According to DFT (r2SCAN), SrPdNpS3 [P21/m, no. 11] has a mean Bader atomic volume of strontium of 18.9 Å³, a mean Bader atomic volume of palladium of 18.6 Å³, a mean Bader atomic volume of neptunium of 19.5 Å³ and a mean Bader atomic volume of sulfur of 28.2 Å³. At the r²SCAN with HSE06 band edges level, N incorporated on the O sublattice in La2SiO4Se [Pbcm, no. 57] (site multiplicity 8, Wyckoff letter e, coordinates 0.45 0.23 0.62) shows a number of unpaired electrons per defect of charge +1 of 0.00, a number of unpaired electrons per defect of charge 0 of 1 and a number of unpaired electrons per defect of charge -1 of 0.00. According to DFT (r2SCAN), Rh2In2Ga [Immm, no. 71] has a stiffness coefficient c11 of 213 GPa, a stiffness coefficient c12 of 102 GPa, a stiffness coefficient c13 of 116 GPa, a stiffness coefficient c22 of 253 GPa, a stiffness coefficient c23 of 79.1 GPa and a stiffness coefficient c33 of 170 GPa. According to r²SCAN+rVV10, a random solid solution of Pb0.933Ru0.067Te [Fm-3m, no. 225] has an alloy formation energy relative to the end members of 23.9 meV atom⁻¹, a regular solution parameter Ω of 0.769 eV per shared site, a spin magnetisation per atom of 0.00 μB/atom, a ρ of 8.22 g/cc and a (V − V_Vegard)/V_Vegard of 0.2 %. At the r²SCAN+U + spin-orbit coupling level, 2H-strontium nickelate shows a Seebeck coefficient α at 900 K without doping of -77 uV/K. According to hybrid DFT (HSE06), VIrNiSi3 [R3m, no. 160] has a ρ of 7.545 g/cc, a mean distance to the closest neighbouring atom of 2.355 Å, a cell parameter a of 3.873 Å, a lattice parameter c of 19.63 Å and an average distance between Ir and its 8 nearest neighbours of 2.441 Å. According to DFT-LDA, K2AgSb [Cmcm, no. 63] (-1.5% uniaxial strain parallel to [100]) has an atomic volume of 30.9 Å³ per atom. Measurements on unstrained K2AgSb (C2221) find a volume of 33.97 Å³/atom (diffraction). At the r²SCAN+U and HSE06 level, YWO4 [C2, no. 5] (remark: signs depend on the cell's orientation) shows a piezoelectric modulus e34 of 0.74 C/m2 and a piezoelectric modulus e36 of -0.37 C/m2. According to DFT (r2SCAN), La2Co2In [Immm, no. 71] has a Fermi-level DOS projected onto La 5d orbitals (per eV per La atom) of 0.82, a Fermi-level DOS projected onto La 4f orbitals (per eV per La atom) of 0.11, a Fermi-level DOS projected onto Co 3d orbitals (per eV per Co atom) of 0.90, a Fermi-level DOS projected onto In 5s orbitals (per eV per In atom) of 0.035 and a Fermi-level DOS projected onto In 5p orbitals (per eV per In atom) of 0.70. According to DFT (r2SCAN), the (110) surface of Pt3V2S8 [Pbam] (ending in Pt over S, S and V) has an E_CBM − E_SS (lowest unoccupied surface state) of 0.19 eV and a mean in-plane tensile surface stress of 0.1 N/m. At the r²SCAN+rVV10 level, Fm-3m Ac(110) on Pmc21 ScAlN2(110) [wurtzite (10-10)] (remark: this method failed a lab check: work of separation) shows a work of separation (WoS) of 1.54 J m⁻². At the hybrid DFT (HSE06) level, NaSrVF6 [P312, no. 149] shows a calculated bandgap of 3.73 eV. At the DFT (r2SCAN) level, MnPdGe2 [P21/m] shows a heat of formation of -0.27 eV/atom. According to DFT (r2SCAN), Ba2Zn3F10 [C2/m, no. 12] has a stiffness coefficient c44 of 36.6 GPa, a stiffness coefficient c55 of 28.1 GPa, a stiffness coefficient c66 of 32.3 GPa, a stiffness coefficient c15 of -2.3 GPa, a stiffness coefficient c25 of 3.3 GPa and a stiffness coefficient c35 of 5.9 GPa. According to DFT-LDA, NaInS2 [R3m] (remark: doubtful: it includes the strain energy of another functional's geometry) has a heat of formation of -0.97 eV/atom. According to r²SCAN+rVV10, GeSi2As3 [C2/m, no. 12] has a layer height h from lowest to highest nucleus of 4.76 Å, an interlayer distance in the bulk crystal of 6.92 Å and a closest interlayer contact distance of 3.66 Å.